Calculated properties

Crystal & Symmetry & System & expt. & Theory & Calculated band gap [eV] \\
\hline
MgSiN2 & P3m1 & on the lattice of MgGeN2 & unstrained MgSiN2 (Pna21): band gap 5.6 eV (X-ray emission and absorption) & HSE & 2.3 \\
Nb$_{2}$CuBr$_{2}$F$_{12}$ & P$\bar{1}$, triclinic & - & - & HSE & 2.8 \\
ZnMg$_{2}$O$_{3}$ & P$\bar{3}$m1, trigonal & - & - & HSE & 5.0 \\
AgYSe$_{2}$ & P$\bar{4}$2$_{1}$m, tetragonal & - & - & HSEsol & 1.8 \\
lonsdaleite elemental silicon(10$\bar{1}$1) slab & - & 4.4 Å film with H-terminated surfaces & bulk Si (4-layer polytype, P63/mmc): band gap 1.2 eV (optical transmission) & HSE & 2.4 \\
Ru$_{2}$Ca$_{2}$Ge$_{2}$C & C2/m, monoclinic & - & - & HSE & 0.0 \\
alpha-HfBaP$_{2}$O$_{8}$ & - & - & - & DD-PBE0+SOC & 8.7 \\
ordered ScTe$_{0.5}$Se$_{0.5}$ & R3m, rhombohedral & R3m ordering, 40% unlike pairs & - & HSE & 0.0 \\
Ti$_{2}$HfSe$_{4}$ & C2/m, monoclinic & - & - & r²SCAN & 0.0 \\
ScInS2 & R3m & - & - & r2SCANh & 1.0 \\
C2H8BiGeNS4 & P21 & - & - & HSE & 2.8 \\
Eu$_{4}$Sb$_{2}$O & I4/mmm, tetragonal & +2.4% biaxial (001) strain at constant perpendicular cell length & - & HSE & 0.0 \\
HfCdGeO$_{5}$ & C2/c, monoclinic & - & - & HSE & 4.2 \\
GaCuSr$_{2}$ & R3m, rhombohedral & - & - & HSE & 0.0 \\
ThSrRb$_{2}$S$_{4}$ & P2/m, monoclinic & - & - & HSE & 3.2 \\
Hf$_{3}$CaN$_{4}$ & Cmmm, orthorhombic & - & - & r²SCAN & 0.0 \\